According to r2SCAN+rVV10, I4/mmm SnF4(001) on P4mm BaTiO3(100) has a work of separation (WoS) of 0.587 J/m^2, a minimum interfacial distance of 2.19 Å and an interfacial dipole of 0.755 eV.
At the HSE level, Li₅TcO₅ in C2/m shows a calculated smallest valence-to-conduction band separation at the same k-point of 1.58 eV.
At the r2SCAN+U shifted to the HSE06 gap level, CaFe₅O₇ in Cmcm shows a calculated absorption threshold measured from the band-gap energy of 0.05 eV, an optical absorption edge at 10 μm⁻¹ (direct transitions only) of 1.74 eV, a direct contribution to the absorption coefficient at 589 nm of 8.0 per μm and a photovoltaic efficiency limit of a 0.5 μm film from direct optical transitions of 26.7 %.
According to r²SCAN, SrRhPdSb₂ in P4/nmm has a Vzz(Pd) of -1.67 ×10²¹ V/m², a η of the EFG at Pd of 0.00, an abs(CQ) for Pd of 26.7 MHz and a position of the highest-frequency peak in the palladium NQR spectrum of 8.01 MHz.
According to r2SCAN with HSE06 band edges, S_As in MgAs₂ in I4₁22 has a 0–0 transition energy for hole capture starting from charge state 0 of 1.17 eV, a relaxation energy for hole capture in charge state 0 of 0.63 eV, a mean phonon energy ħω for hole capture at q = 0 of 13 meV, a Huang–Rhys factor (lower bound) for hole capture in the 0 charge state of 47.6, a ΔEb (classical, nonradiative hole capture, q = 0) of 0.12 eV and a free-to-bound emission peak (radiative hole capture, initial q = 0) of 0.54 eV.
At the r²SCAN level, Mg₆SnO₈ in Fm3̄m (at 300 K) shows a 50% thermal conductivity accumulation frequency of 98 1/cm and a 90% thermal conductivity accumulation frequency of 265 1/cm.
According to r²SCAN, Pd₄ZnAl₃ in R3 has a compression modulus of 161 GPa.
At the r²SCAN level, MgRhPtAl in F4̄3m shows a compression modulus of 175 GPa.
According to r2SCAN+rVV10, Fd3̄m ZnAl₂S₄(100) covered by Fm3̄m BaTe(100) has a work of separation (WoS) of 0.52 J/m^2, a minimum interfacial distance of 2.72 Å and an interfacial dipole of -1.19 eV.
According to r²SCAN, the (001) surface of Cs2KSc(BO3)2 in P21 has a valence band maximum below the vacuum level of 3.88 eV.
At the r²SCAN level, YCuAl₃ in I4mm shows an ωp of 4.67 eV, an rms electron group velocity at EF of 7.79 ×10⁵ m/s, a ρ0 × λ of 18.9 ×10⁻¹⁶ Ω m², a min. plasma freq. of 3.89 eV, a largest principal plasma frequency of 5.01 eV and a ρλ product along the best axis of 17.6 ×10⁻¹⁶ Ω m².
At the r2SCAN+rVV10 level, AgHg₂BSe₄ in I4̄ shows a nearest-neighbour bond length d(B–Se) of 2.07 Å, a nearest-neighbour bond length d(Ag–Se) of 2.60 Å and a nearest-neighbour bond length d(Hg–Se) of 2.66 Å.
At the r²SCAN level, Pd13Pt2 in P-1 shows an absolute local spin moment on Pd including SOC of 0.37 Bohr magnetons, an absolute local spin moment on Pt including SOC of 0.44 Bohr magnetons and a net spin magnetisation including spin-orbit coupling of 5.38 μB per formula unit.
Experimentally, Pt3Te4 (R-3m) has a volume of 23.21 Å³/atom (diffraction). According to r2SCAN+rVV10, Pt3Te4 in R3m has a V/N of 24.6 Å^3/atom.
According to r2SCAN + SOC, holes in SnP2S6 in R3 has a highest power factor normalised by the relaxation time at room temperature of 19 ×10¹⁰ W/(m K² s), a highest power factor normalised by the relaxation time at 600 K of 43 ×10¹⁰ W/(m K² s) and a highest power factor normalised by the relaxation time at 900 K of 53 ×10¹⁰ W/(m K² s).
According to r2SCAN+rVV10, Zr-Ta-Y-O glass (cation ratio Zr:Ta:Y = 53:35:12) (remark: a learned potential made the glass) has a mean Born charge of O of -2.50 e, a mean Born charge of Ta of 5.85 e, a mean Born charge of Y of 4.05 e and a mean Born charge of Zr of 5.20 e.
According to r²SCAN, NaSc₂F₇ in Cmmm has an E_hull of 40 meV per atom, an atomization energy per atom of 5.51 eV/atom and a crystal density of 3.01 g/cm³.
According to r2SCAN+rVV10, Tl₃NpSb₂Te₆ in C2/m has a formation energy per atom of -0.49 eV/atom.
According to r²SCAN, Sr₂PdAl₃ in R3̄m has a ρλ figure of merit along the worst transport axis of 16.3 ×10⁻¹⁶ Ω m².
According to r²SCAN, the (021) face of MnCo₆Al₅ in Cmmm (terminated by a half layer of Al over Co, Al, Co, Al, Co and Mn) has an electron work function of 4.33 eV.
According to r²SCAN, K₂NaAg₃(CN)₆ in P3̄1m has an electron DOS mass mde of 0.80 mₑ, a conduction-band effective DOS at room temperature of 1.8e+19 per cm³, a spacing of the two lowest CBs of 1.14 eV, an effective hole mass of 3.0 mₑ, a hole DOS mass mdh of 5.2 mₑ and an effective density of states for holes at room temperature of 3e+20 per cm³.
At the GGA-PBEsol level, Sn_Al in TaFeIrAl in I4̄m2 (1 in 8) shows a density of states N(E) averaged over approximately EF ± 0.4 eV of 0.433 states/eV per atom, a total spin moment per cell of 0.000 Bohr magnetons and a largest atomic spin magnetic moment of 1.555 Bohr magnetons.
According to r2SCAN+U, Sr₄Fe₃O₁₀ in I4/mmm (remark: the magnetic order is undecided) has a maximum local magnetic moment of 3.56 Bohr magnetons, a magnetic polarization J of 0.68 T, a modulus of the electron spin polarization P(EF) of 100 % and an E(lowest non-FM order) − E(FM) of 1 meV per magnetic atom.
At the r2SCAN+U level, NiAl₂TeO₆ in C2/c shows a hole effective mass at 23° from [101] of 2.1 mₑ, a hole mass along the b-axis of 7.2 mₑ and a hole effective mass at 11° from [101̄] of 8.7 mₑ.